Calculations on NbMoN in P4/nmm (-2% biaxial strain in the (001) plane) with PBEsol+DMFT yield an electronic heat capacity coefficient γ of 1.860 mJ/(mol K²).
Calculations on ZnY₄Se₃ in Pm-3m with r²SCAN yield an energy above hull of 26 meV/atom, a cohesive energy of 4.81 eV/atom, a states at Fermi level of 0.44 per eV per atom, an unenhanced Sommerfeld coefficient of 8.24 mJ/(mol K²) and a density of 5.63 g/cm³.
Calculations on Mn4Co8Ga3Si in R-3m with r²SCAN yield an energy above hull of 1 meV/atom, a cohesive energy of 4.29 eV/atom, a states at Fermi level of 0.50 per eV per atom, an unenhanced Sommerfeld coefficient of 18.9 mJ/(mol K²) and a density of 8.55 g/cm³.
With PBEsol+DMFT, we obtain for WVS₄ in Amm2 (in the NbWS₄ lattice) an electronic heat capacity coefficient γ of 13.014 mJ/(mol K²).
With PBEsol+DMFT, we obtain for RhSb₃Se₃S₅ in Cm an electronic heat capacity coefficient γ of 12.29 mJ/(mol K²).
With r²SCAN, we obtain for perovskite ScNdO₃ an isochoric heat capacity (50 K) of 15.0 J/(mol K), an isochoric heat capacity (100 K) of 40.5 J/(mol K), an isochoric heat capacity (200 K) of 80.5 J/(mol K), an isochoric heat capacity (298 K) of 99.5 J/(mol K), an isochoric heat capacity (600 K) of 117.5 J/(mol K) and an isochoric heat capacity (1000 K) of 122.0 J/(mol K).
With r²SCAN, we obtain for RuLa₃ in Pnma an energy above hull of 25 meV/atom, a cohesive energy of 4.77 eV/atom, a states at Fermi level of 1.04 per eV per atom, an unenhanced Sommerfeld coefficient of 9.80 mJ/(mol K²) and a density of 6.90 g/cm³.
With PBEsol, we obtain for monoclinic HfO₂ in P2₁/c (under 2 GPa) a lowest optical phonon at the zone centre (negative if imaginary) of 127.8 cm⁻¹, a mean linear thermal expansion coefficient at 300 K of 5.264 10⁻⁶/K, a mean Grüneisen parameter at 300 K of 1.030, a heat capacity at constant pressure at 300 K of 56.34 J/(mol K) and an entropy at 298.15 K of 54.30 J/(mol K). When HfO2 (P21/c) at ambient pressure is measured, the linear thermal expansion coefficient is 5.27 10⁻⁶/K (295 K, compiled room-temperature measurements) and the heat capacity is 60.3 J/(mol K) (298.15 K, evaluated compilation). When HfO2 (monoclinic, P21/c) at ambient pressure is measured, the standard entropy is 14.18 cal/(mol K) (298 K).
With r²SCAN, we obtain for Tl3WO7 in Cmcm an energy above hull of 39 meV/atom, a cohesive energy of 4.43 eV/atom, a states at Fermi level of 0.09 per eV per atom, an unenhanced Sommerfeld coefficient of 2.2 mJ/(mol K²), a density of 9.89 g/cm³ and a formation energy with spin-orbit coupling of -1.293 eV/atom.
Calculations on Zn2TeSe in P3m1 with r2SCAN+rVV10 yield a vibrational entropy (50 K) of 23.6 J/(mol K), a vibrational entropy (100 K) of 61.2 J/(mol K), a vibrational entropy (200 K) of 118.0 J/(mol K), a vibrational entropy (298 K) of 155.2 J/(mol K), a vibrational entropy (600 K) of 223.6 J/(mol K) and a vibrational entropy (1000 K) of 274.0 J/(mol K).
Calculations on SrCu4Ga2 in I4/mcm with r²SCAN yield an energy above hull of 30 meV/atom, a cohesive energy of 3.52 eV/atom, a states at Fermi level of 0.39 per eV per atom, an unenhanced Sommerfeld coefficient of 6.51 mJ/(mol K²) and a density of 7.06 g/cm³.
Calculations on Ga₂CuTi₆ in P-62m with r²SCAN yield an energy above hull of 51 meV/atom, a cohesive energy of 4.48 eV/atom, a states at Fermi level of 0.67 per eV per atom, an unenhanced Sommerfeld coefficient of 14.31 mJ/(mol K²) and a density of 5.59 g/cm³.
With r²SCAN, we obtain for Ti₂GeSi₃ in Pmmn an isochoric heat capacity (50 K) of 12.6 J/(mol K), an isochoric heat capacity (100 K) of 55.2 J/(mol K), an isochoric heat capacity (200 K) of 110.4 J/(mol K), an isochoric heat capacity (298 K) of 129.6 J/(mol K), an isochoric heat capacity (600 K) of 144.6 J/(mol K) and an isochoric heat capacity (1000 K) of 147.6 J/(mol K).
With r²SCAN, we obtain for Ga₈In₃Ca₃ in Immm an energy above hull of 42 meV/atom, a cohesive energy of 2.97 eV/atom, a states at Fermi level of 0.30 per eV per atom, an unenhanced Sommerfeld coefficient of 9.9 mJ/(mol K²) and a density of 5.61 g/cm³.
Calculations on L11 AgPd with PBEsol+DMFT yield an electronic heat capacity coefficient γ of 1.270 mJ/(mol K²).
With r²SCAN, we obtain for Cu₂OSe in Cmcm an energy above hull of 88 meV/atom, a cohesive energy of 3.69 eV/atom, a states at Fermi level of 0.43 per eV per atom, an unenhanced Sommerfeld coefficient of 4.08 mJ/(mol K²) and a density of 6.65 g/cm³.